Reported measurements

Experiments find that C7H14Cl2O2 (P1, Z = 1, 173 K, diffraction) has a unit cell volume of 245.7 Å³.
Experiment gives GaFe3Te2 (P63/mmc, 12 atoms per cell, single crystal, single-crystal X-ray diffraction) a unit cell volume of 231.6 Å³.
Experiments find that SnO2 (rutile, P42/mnm, Z = 2, 298 K) has a unit cell volume of 71.5 Å³.
Experiments find that K7CaGd2B15O30 (R32, hexagonal axes, 165 atoms per cell, 296 K, diffraction) has a unit cell volume of 2302 Å³.
Experiment gives HgH3C5I2Br2N (C2/c, Z = 8, 293 K, diffraction) a unit cell volume of 2325 Å³.
Experiments find that TlSbTe2 (F5_1, R-3m, hexagonal axes, Z = 3) has a unit cell volume of 395.9 Å³.
Experiments find that Yb2C3 (I-43d, Z = 8) has a unit cell volume of 525.9 Å³.
Experiments find that Ta2ZnO6 (Pbcn, 36 atoms per cell, diffraction) has a unit cell volume of 407.5 Å³.
Experiment gives ThIr3B2 (CeCo3B2 type, P6/mmm, Z = 1) a unit cell volume of 83.06 Å³.
Experiments find that ZrMo2 (C15 Laves, Fd-3m, Z = 8, polycrystal, X-ray diffraction) has a unit cell volume of 437.1 Å³.
Experiment gives Mg13Au41 (P63/mcm, 108 atoms per cell, diffraction) a unit cell volume of 1822 Å³.
Experiment gives K3AuO (Pm-3m, Z = 1, diffraction) a unit cell volume of 143.9 Å³.
Experiment gives GdH18C3S3O18F9 (P63/m, Z = 2, diffraction) a unit cell volume of 1221 Å³.
Experiment gives Ti3Ga (P63/mmc, Z = 2, diffraction) a unit cell volume of 132.3 Å³.
Experiments find that Ba3Cd2As4 (C2/m, Z = 2, 296 K, diffraction) has a unit cell volume of 532 Å³.
Experiment gives Pu2C3 (I-43d, Z = 8, diffraction) a unit cell volume of 538.4 Å³.
Experiment gives TaB2 (AlB2 type, P6/mmm, Z = 1) a unit cell volume of 26.79 Å³.
Experiments find that KYO2 (α-NaFeO2 type, R-3m, hexagonal axes, 12 atoms per cell) has a unit cell volume of 194 Å³.
Experiments find that C7H2O3 (P21/c, Z = 4, 296 K, diffraction) has a unit cell volume of 504.7 Å³.
Experiments find that Fe3C (Pnma, Z = 4, 280 K, diffraction) has a unit cell volume of 155.1 Å³.
Experiments find that CuZn (CsCl type, Pm-3m, Z = 1) has a unit cell volume of 25.57 Å³.
Experiments find that Rb2Si3SnO9 (P63/m, Z = 2, diffraction) has a unit cell volume of 419.1 Å³.
Experiments find that GeNb3 (A15, Pm-3n, Z = 2) has a unit cell volume of 138.5 Å³.
Experiments find that K2V3O8 (fresnoite, P4bm, Z = 2, 300 K) has a unit cell volume of 410.3 Å³.